First-principles data

Formula	Symmetry	System	Theory	Remark	Result	experimental value
K2(H2SO4)(HSO4)2	Fdd2	-	r2SCAN+rVV10	-	theoretical density 2.17 g/cm^3; ΔE vs. competing phases 30 meV/atom; cohesive energy 4.13 eV/atom	-
InBNAs	R3m	-	DFT-LDA	-	average volume per atom 13.1 A^3/atom	-
Cs2NaLaP2	P21/m	-	r²SCAN	-	ΔE$_{f}$ -0.83 eV/atom	-
La3HfBi5	P63/mcm	-	PBEsol, at 300 K with vibrations	-	atomic volume at 300 K with phonon contributions (PBEsol) 29.66 A^3/atom	volume 29.77 Å³/atom (293 K, diffraction)
SrZn(CO3)2	R-3	-	HSE	-	ΔE$_{f}$ -1.93 eV/atom	-
LiBaHfO2N	Cmcm	-	r2SCAN+rVV10	-	net spin moment 0.00 μ_B/atom	-
AuK$_{2}$OH	P2$_{1}$/m	-	r²SCAN	-	calculated E$_{gap}$ 2.54 eV	-
C15 Ru$_{2}$Th	-	-	r2SCAN+rVV10	-	average volume per atom 18.4 A^3/atom	volume 18.67 Å³/atom (diffraction)
Cd$_{3}$Tl$_{2}$PoTe$_{3}$	P2$_{1}$/m	-	r2SCAN+rVV10	-	theoretical density 7.20 g/cm^3; ΔE vs. competing phases 41 meV/atom; cohesive energy 2.45 eV/atom	-
Os-Ir-Cu compound Os$_{3}$Ir$_{2}$Cu$_{3}$	P$\bar{6}$m2	-	r²SCAN	-	average volume per atom 13.4 A^3/atom	-
WTiCP	R3m	Cl$_\text{P}$ defect, site fraction 1/7	GGA-PBEsol	-	DOS near E$_{F}$ (about ±0.4 eV) 0.473 states/eV per atom	-
niobium iridium arsenide NbIrAs	Pnma	-	GGA-PBE	-	net spin moment 0.00 μ_B/atom	-
zinc selenide ZnSe	-	[001] axis strained uniaxially by -0.8%	PBEsol on HSE06 bands + SOC	-	spherically averaged electron mobility μ$_{n}$ (300 K) 796.9 cm2/V·s; μ$_{n}$ (∥ stress, 300 K) 793.2 cm2/V·s; mean transverse electron mobility (⊥ to the loading axis, 300 K) 798.8 cm2/V·s; directionally averaged hole mobility at 300 K 79.40 cm2/V·s; μ$_{h}$ along the stress axis at 300 K 86.54 cm2/V·s; mean transverse hole mobility μ$_{h}$ (⊥ loading axis, T = 300 K) 75.82 cm2/V·s	unstrained ZnSe (F-43m): electron mobility 540 cm²/(V s) (300 K, drift mobility, purest material); unstrained ZnSe (zincblende, F-43m): hole mobility 28 cm²/(V s) (300 K, intrinsic)
CsBOS	R3m	-	r2SCAN+rVV10	-	total (electronic + ionic) dielectric constant 8.0	-
MgCa$_{2}$H$_{2}$O$_{2}$	I4/mmm	-	r2SCAN+rVV10	-	theoretical density 2.55 g/cm^3; cohesive energy 4.33 eV/atom	-
TiSi2C3	P3m1	-1.5% biaxial strain in the (0001) plane	GGA-PBEsol	-	perpendicular strain ε$_{⊥}$ along the (0001) normal 0.661 %	-
zinc-blende AlP	F-43m	-	GFN1-xTB (tight binding)	-	average volume per atom 21.5 A^3/atom	-
SnAc$_{2}$Te$_{4}$Se$_{3}$	Ama2	wavelength: 633, thickness: 10	r2SCAN+rVV10, for the best-conducting or the mean polarisation	above a zero of ε1 at 2.20 eV that is too damped to count	lowest plasmon energy for the most conductive or the average polarisation 13.89 eV	-
Ti-Ta-W compound TiTaW$_{2}$	P4mm	-	PET-OMat-S (machine-learned potential)	-	lowest q = 0 optical phonon frequency ν$_{opt}$ (minus sign if imaginary) 106.0 1/cm	-
strontium zinc vanadium nitride SrZnVN$_{3}$	Cc	-	BEEF-vdW	-	net spin moment 0.00 μ_B/atom	-
Hf$_{4}$CN$_{2}$S$_{2}$	R$\bar{3}$m	-	r²SCAN	-	theoretical density 10.33 g/cm^3; ΔE vs. competing phases 34 meV/atom; cohesive energy 7.13 eV/atom; DOS(E$_{F}$) 0.06 per eV per atom	-
Zn$_{8}$BN	P3m1	wavelength: 532, thickness: 10	GGA-PBEsol	-	minimum plasma energy over polarizations 0.98 eV; ratio of the second-largest to the largest principal plasma energy 1; spectral width of the transparent region above the lowest plasmon frequency 0.00 eV; reflectance at 532 nm 76 %; plasmonic FOM (−Re ε/Im ε) at 532 nm 0.55; lightness index L* 89	-
cesium gold oxide CsAu$_{3}$O$_{2}$	P$\bar{3}$m1	-	PBE+U	without LO-TO splitting	highest optical phonon frequency at Γ 509 1/cm	-
Th$_{2}$HgN$_{2}$Se$_{2}$	P4$_{2}$/nmc	temperature: 300	self-consistent phonons (a learned potential corrected by r2SCAN, on DFT's structure as the potential relaxed it when warm)	-	lowest static phonon frequency in the supercell at 300 K (SCPH, r2SCAN-corrected potential) 11 1/cm; static ω of the softest cell-doubling phonon (T = 300 K, SCPH, r²SCAN-corrected ML potential) 11 1/cm; static-limit frequency of the softest q = 0 optical phonon at 300 K from SCPH with a machine-learned force field corrected to r²SCAN 18 1/cm; static ω of the lowest optical phonon at Γ (if polar, T = 300 K, SCPH, r²SCAN-corrected ML potential) 18 1/cm; anharmonicity score σ^A at 300 K from SCPH using an r2SCAN-corrected MLIP 0.23; SCPH atomic volume at 300 K using an r2SCAN-corrected potential 22.46 A^3/atom	-
bismuth cadmium sulfide Bi$_{2}$CdS$_{4}$	C2/m	-	r2SCAN+rVV10	-	K$_{0}$ 41 GPa	-
sodium strontium phosphide NaSrP	P$\bar{6}$2m	-	HSE	-	net spin moment 0.00 μ_B/atom	-
Ag2FeF6	P21	-	r2SCAN+U	-	calculated E$_{gap}$ 0.00 eV	-
YIrTe	F-43m	-	r²SCAN	-	theoretical density 9.75 g/cm^3; ΔE vs. competing phases 225 meV/atom; cohesive energy 5.51 eV/atom; DOS(E$_{F}$) 0.01 per eV per atom	-
SrTlIO$_{6}$	P$\bar{6}$c2	-	r²SCAN	-	net spin moment 0.00 μ_B/atom	-
K-Ni-Bi compound KNi$_{3}$Bi$_{5}$	P6/mmm	-	r²SCAN	-	ΔE$_{f}$ -0.08 eV/atom	-
mercury beryllium bromide HgBeBr$_{4}$	P$\bar{4}$2c	-	the Bethe-Salpeter equation (on r2SCAN's bands)	-	BSE binding energy of the lowest singlet exciton 0.325 eV; splitting between the lowest singlet and the lowest bright exciton 0.000 meV; polarization-maximized oscillator strength of the lowest bright excitonic transition 2.3 per nm³; ΔE$_{ST}$ 324.3 meV	-
calcium titanium arsenide Ca$_{5}$Ti$_{2}$As$_{6}$	Pbam	-	r2SCAN, of the electrons alone, at long wavelengths	-	refractive index (RI) 3.078; double refraction 0.183	-